First-principles data

[DFT (r2SCAN)] Y3CuIn5 (No. 189): yttrium electric field gradient (V_zz) = -3.35 ×10²¹ V/m², electric field gradient asymmetry η at the yttrium nucleus = 0.30, copper electric field gradient (V_zz) = -0.57 ×10²¹ V/m², electric field gradient asymmetry η at the copper nucleus = 0.00, Cu quadrupolar coupling constant C_Q (absolute value) = 3.05 MHz, highest zero-field quadrupole resonance frequency of the Cu nuclei = 1.52 MHz
[DFT (r2SCAN)] CaZn(SO4)2 (No. 12): formation enthalpy = -1.96 eV per atom
[DFT-PBEsol] Na2CaHfTe4 (No. 10): minimum optical phonon frequency ω_min at the Γ point (imaginary modes negative) = 31.23 1/cm
[MACE-MPA-0+D3(BJ) (machine-learned potential)] Cs2Sr2STe2 (C2/m): minimum optical phonon frequency ω_min at the Γ point (imaginary modes negative) = 30.43 1/cm
[r²SCAN with HSE06's shift] amorphous germanium-antimony-selenium (10 at.% Ge, 24 at.% Sb and 66 at.% Se) (remark: a learned potential made the glass; this method failed a lab check: Tauc gap, between like materials): calculated Tauc band gap = 1.467 eV
[revTPSS] LaFeB (No. 139): formation enthalpy = -0.28 eV per atom
[DFT (r2SCAN)] Sr2AuGa (P21/m): elastic constant C44 = 12.8 GPa, elastic constant C55 = 14.6 GPa, elastic constant C66 = 13.9 GPa, elastic constant C15 = 2.1 GPa, elastic constant C25 = -2.0 GPa, elastic constant C35 = -4.4 GPa
[DFT (r2SCAN)] (110) YHfNi2 surface (No. 38), spin-unpolarized: work function = 3.07 eV
[r²SCAN+rVV10] P41212 Ti5Si4(101) on Fm-3m Ir(110): work of separation (WoS) = 5.79 J/m², shortest film–substrate distance = 2.31 Å, Φ(Ti5Si4) − Φ(Ir) = -0.581 eV
[DFT (r2SCAN)] La4MgSi3O13 (No. 173), at T = 300 K: median free path ℓ of the phonons that carry heat = 16 nm, median heat-carrier speed = 2.8 km s⁻¹, median relaxation time τ of the heat carriers = 5.8 ps
[r²SCAN+rVV10 shifted to the HSE06 gap] K5EuTaP4 (Cc): refractive index n_b at 589 nm = 2.31, index of refraction at 589 nm along a principal axis tilted 37° from a = 2.39, refractive index at 589 nm at 33° to the c axis = 2.51
[hybrid DFT (HSE06)] (001) Cd2SeS surface (No. 122), terminated by a half layer of Cd over SeS, from the bulk band edges: surface ionization potential (IP) = 6.05 eV
[PBEsol+U] Rb2MnCl6 (No. 225), magnetic configuration: parallel: volume = 26.3 Å³/atom [lab value: Rb2MnCl6 (Fm-3m): volume = 26.45 Å³/atom (diffraction)]
[hybrid DFT (HSE06)] GdZn2Al2 (No. 139): formation enthalpy = -0.42 eV per atom
[PBE0] HZO (HfZrO4) (No. 7), Si-O pair (Si_Hf–O_i), atomically ordered alloy (remark: some electrons of Si_Hf–O_i(-4) may be the host's own; Si_Hf–O_i(-4) may not be converged; some electrons of Si_Hf(-2) may be the host's own): pair binding energy (Si_Hf^{-2} + O_i^{-2} → (Si_Hf–O_i)^{-4}, positive means attraction) = 0.30 eV
[DFT (r2SCAN)] Rb3Li2F5 (I4/mmm): m_e* (∥ ab) = 0.52 m_0, effective mass of electrons along the crystallographic c axis = 0.76 m_0
[DFT (LDA)] HfZr3Co4Pt4In4 (P-43m), spins up-up-down-down (remark: doubtful): energy relative to the state initialized with parallel spins = 11.65 meV per Co atom
[r²SCAN+U] ScGeMoO6 (P42nm): Néel transition temperature = 16 K, mean-field estimate of the ordering temperature = 24 K, paramagnetic Curie temperature θ_p = -27 K, magnon band width = 14 meV, highest magnon speed = 9.0 km s⁻¹, slowest magnon speed = 4.0 km s⁻¹
[DFT (r2SCAN)] Y2IrAuC (P4/mmm): Drude plasma energy ħΩ_p = 4.27 eV, Fermi-surface rms average of v_F = 6.57 ×10⁵ m/s, λ × ρ_0 = 18.7 ×10⁻¹⁶ Ω m², minimum unscreened plasma frequency = 4.19 eV, maximum plasma energy ħω_p = 4.41 eV, ρλ product along the best axis = 16.5 ×10⁻¹⁶ Ω m²
[DFT (r2SCAN)] corundum (aluminum oxide), O vacancy (VO): (+2/+1) thermodynamic transition level above the valence band edge = 2.60 eV, (+1/0) thermodynamic transition level above the valence band edge = 3.31 eV, (0/-2) thermodynamic transition level above the valence band edge = 7.15 eV
[DFT-PBEsol] Fe2CoNi (No. 123), (110) biaxial strain, ε = -1.5%: net magnetic moment μ = 1.91 μ_B/atom
[r²SCAN+U] Li4Sn5O12 (No. 15): calculated band gap = 2.82 eV
[r²SCAN+rVV10] BaBiAlS4 (No. 11) (remark: elastically unstable): elastic constant C44 = 15.4 GPa, elastic constant C55 = 29.0 GPa, elastic constant C66 = -8.0 GPa, elastic constant C15 = -13.3 GPa, elastic constant C25 = 2.5 GPa, elastic constant C35 = 7.0 GPa
[r²SCAN+rVV10] sanguite (potassium copper trichloride), at T = 300 K: a-axis lattice thermal conductivity = 0.58 W/m-K, lattice contribution to the b-axis thermal conductivity = 0.56 W/m-K, c-axis phonon thermal conductivity k_ph = 0.76 W/m-K